DFT results

When niningerite (MgS) is calculated with GGA-PBE, the mean linear thermal expansion coefficient at 300 K is 16.32 10⁻⁶/K, the mean Grüneisen parameter at 300 K is 1.724, the heat capacity at constant pressure at 300 K is 46.48 J/(mol K) and the entropy at 298.15 K is 51.96 J/(mol K). Experimentally, it has a linear thermal expansion coefficient of 14.6 10⁻⁶/K (cubic), a heat capacity of 45.6 J/(mol K) (298.15 K, evaluated compilation) and a standard entropy of 50.4 J/(mol K) (298 K).
When rock-salt MgSe in Fm-3m, No. 225 is calculated with PET-OMAD-S (machine-learned potential), the mean linear thermal expansion coefficient at 300 K is 19.70 10⁻⁶/K, the mean Grüneisen parameter at 300 K is 1.926, the heat capacity at constant pressure at 300 K is 48.76 J/(mol K) and the entropy at 298.15 K is 67.54 J/(mol K). When it is measured, the heat capacity is 47.98 J/(mol K) (rock salt, 298 K) and the standard entropy is 62.76 J/(mol K) (rock salt, 298 K).
We ran PET-OMAD-S (machine-learned potential) on W in Im-3m and found that its mean linear thermal expansion coefficient at 300 K is 5.204 10⁻⁶/K, its mean Grüneisen parameter at 300 K is 1.829, its heat capacity at constant pressure at 300 K is 24.00 J/(mol K) and its entropy at 298.15 K is 33.83 J/(mol K). When W (Im-3m) is measured, the linear thermal expansion coefficient is 4.5 10⁻⁶/K (α, bcc), the Grüneisen parameter is 1.62 (bcc), the heat capacity is 24.6 J/(mol K) (298 K) and the standard entropy is 32.64 J/(mol K) (bcc, 298.15 K).
When B2 MgAg in Pm-3m is calculated with GGA-PBEsol, the mean linear thermal expansion coefficient at 300 K is 20.71 10⁻⁶/K, the mean Grüneisen parameter at 300 K is 2.020, the heat capacity at constant pressure at 300 K is 49.44 J/(mol K) and the entropy at 298.15 K is 74.82 J/(mol K). As measured, it has a linear thermal expansion coefficient of 21 10⁻⁶/K (293 K) and a heat capacity of 48.8 J/(mol K) (290 to 373 K).